rhombohedral iron monoaluminide in #166 / DFT (PBEsol) (remark: not the ground state) / calculated density: 5.446 g/cm³ / mean NN distance: 2.558 Å / lattice constant a: 2.673 Å / unit-cell parameter c: 12.24 Å / shortest interatomic distance involving Fe: 2.558 Å [lab value: FeAl (Pm-3m): density = 5.6 g/cm³]
tetragonal PbLa<sub>2</sub>Se<sub>4</sub> in #122 / r2SCAN+rVV10 / calculated density: 7.04 g/cm³ / E<sub>hull</sub> (compound itself excluded from the hull): 9 meV/atom / atomization energy per atom: 5.06 eV per atom
tetragonal K<sub>2</sub>SiN<sub>2</sub> in #122 / DFT (r2SCAN) / calculated density: 3.28 g/cm³ / E<sub>hull</sub> (compound itself excluded from the hull): 224 meV/atom / atomization energy per atom: 3.68 eV per atom
amorphous Co73B21Mo6 / DFT (r2SCAN) (remark: a learned potential made the glass) / mass density (ρ): 8.497 g/cm³ / average coordination number: 12.115 / bond length (mean): 2.413 Å / formation energy: 0.046 eV per atom
orthorhombic Ca<sub>3</sub>GeSe<sub>3</sub>S in #31 / r2SCAN+rVV10 / calculated density: 3.93 g/cm³ / E<sub>hull</sub> (compound itself excluded from the hull): 39 meV/atom / atomization energy per atom: 4.55 eV per atom
monoclinic Nb<sub>3</sub>TeSe<sub>5</sub> in #8 / r2SCAN+D3(BJ) / calculated density: 6.512 g/cm³ / mean NN distance: 2.571 Å / lattice constant a: 13.88 Å / length of lattice vector b: 3.502 Å / unit-cell parameter c: 8.918 Å / β (conventional cell): 109.5 °
hexagonal Zr<sub>9</sub>Cr<sub>4</sub>Fe in #194 / DFT (r2SCAN) / calculated density: 6.40 g/cm³ / E<sub>hull</sub> (compound itself excluded from the hull): 78 meV/atom / atomization energy per atom: 4.93 eV per atom / total density of states (TDOS) at E<sub>F</sub>: 0.75 per eV per atom
monoclinic Tb<sub>2</sub>PdO<sub>4</sub> in #14 / DFT (r2SCAN) / calculated density: 8.73 g/cm³ / E<sub>hull</sub> (compound itself excluded from the hull): 10 meV/atom
rhombohedral Ti<sub>6</sub>C in #148 / DFT (r2SCAN) / calculated density: 4.49 g/cm³ / E<sub>hull</sub> (compound itself excluded from the hull): 63 meV/atom / atomization energy per atom: 5.36 eV per atom / total density of states (TDOS) at E<sub>F</sub>: 0.51 per eV per atom
monoclinic mercury tungstate in #15 / hybrid DFT (HSE06) / calculated density: 8.296 g/cm³ / mean NN distance: 1.875 Å / lattice constant a: 6.823 Å / length of lattice vector b: 13.70 Å / unit-cell parameter c: 4.874 Å / β (conventional cell): 128.0 ° [lab value: density = 9.212 g/cm³ (monoclinic), a = 11.361, b = 6.013, c = 5.148 Å (neutron powder diffraction, on the paper's own axes)]
Sc7In8AlSe16 in C2/m / HSEsol / calculated density: 5.35 g/cm³ / E<sub>hull</sub> (compound itself excluded from the hull): 64 meV/atom
orthorhombic LaYCu<sub>2</sub>In<sub>6</sub> in #38 / DFT (r2SCAN) / calculated density: 7.452 g/cm³ / mean NN distance: 2.719 Å / lattice constant a: 6.294 Å / length of lattice vector b: 6.291 Å / unit-cell parameter c: 11.75 Å / average distance from La to its 16 nearest neighbors: 3.536 Å
orthorhombic Ta<sub>3</sub>Co in #63 / DFT (PBEsol) / calculated density: 15.86 g/cm³ / mean NN distance: 2.661 Å / lattice constant a: 6.125 Å / length of lattice vector b: 9.198 Å / unit-cell parameter c: 4.474 Å / ⟨d⟩ from the Co site to its 14 NNs: 2.948 Å
tetragonal Co<sub>2</sub>NiAl<sub>3</sub> in #123 / DFT (r2SCAN) / calculated density: 6.238 g/cm³ / mean NN distance: 2.452 Å / lattice constant a: 2.829 Å / unit-cell parameter c: 8.565 Å / ⟨d⟩ from the Ni site to its 8 NNs: 2.469 Å
Si-Y-Sr-O glass (cation ratio Si:Y:Sr = 68:24:8) / r2SCAN+rVV10 (remark: a learned potential made the glass) / mass density (ρ): 3.25 g/cm³
rhombohedral Ru<sub>3</sub>Pt<sub>3</sub>Ga in #166 / DFT (r2SCAN) / calculated density: 15.88 g/cm³ / E<sub>hull</sub> (compound itself excluded from the hull): 34 meV/atom / atomization energy per atom: 5.78 eV per atom / total density of states (TDOS) at E<sub>F</sub>: 0.67 per eV per atom